DFT results

Al3CuO6 (space group R3, rhombohedral) by r2SCAN meta-GGA -> calculated E_gap 1.16 eV
Sc8NSe4S3 (space group R-3m, rhombohedral) by r2SCAN meta-GGA -> ρλ product along the least favorable axis 40.6 ×10⁻¹⁶ Ω m²
scheelite-type BaWO4 (space group I41/a) by r2SCAN meta-GGA -> electronic part of the relative permittivity (ε_el) 3.27, lowest zone-centre optical mode frequency 62 cm^-1, frequency of the highest optical mode at the Γ point (LO–TO splitting included) 938 cm^-1
zinc-blende BP (space group F-43m), P on B's site, in the growth that favours it most by r²SCAN with HSE06 band edges (remark: further charges may be stable) -> defect formation energy of the +2 charge state for E_F at the valence band edge 0.48 eV, defect formation energy of the +1 charge state for E_F at the valence band edge 1.58 eV, defect formation energy of the 0 charge state for E_F at the valence band edge 3.46 eV
Ga2In5 (space group P4/mbm, tetragonal) by r2SCAN meta-GGA -> electric field gradient V_zz at Ga -2.02 ×10²¹ V/m², asymmetry parameter η of the Ga EFG tensor 0.54, magnitude of e²qQ/h at the Ga site 8.37 MHz, highest ν_NQR(Ga) 4.38 MHz
RuFe2ScC (space group P4/mmm, tetragonal) by r2SCAN meta-GGA -> ρλ product along the least favorable axis 35.6 ×10⁻¹⁶ Ω m²
Ta2Sr2O7 (space group C2/m, monoclinic) by HSE03+SOC -> calculated minimum vertical band gap 6.057 eV; vs observed: Ta2Sr2O7 (Cmcm): band gap = 4.6 eV
Ru8Ni8Sc6Si7(331) surface (space group Fm-3m, cubic), no spin by r2SCAN meta-GGA -> surface energy 2.22 J/m^2
Ag2SbOF5 (space group Imm2) by r2SCAN meta-GGA (remark: doubtful) -> hole effective mass (harmonic mean over directions) 8.690 m₀
ErHg2 (space group P6/mmm) by r2SCAN meta-GGA -> magnetic moment at the erbium sites with 4f moments omitted 0.11 μ_B
HgCu2GeS3Se (space group Cm, monoclinic), Se-site Te, 1 in 4 by r²SCAN+SOC (remark: doubtful: it includes the strain energy of another functional's geometry) -> ΔE_sub 0.57 eV
SrH4P2O4 (space group C2/c, monoclinic) by r²SCAN + SOC -> spin splitting ΔE_VB 0.00 meV, k-linear spin-splitting coefficient of the valence band 0.00 eV Å, conduction-band spin splitting 0.00 meV, k-linear conduction-band spin-splitting coefficient 0.00 eV Å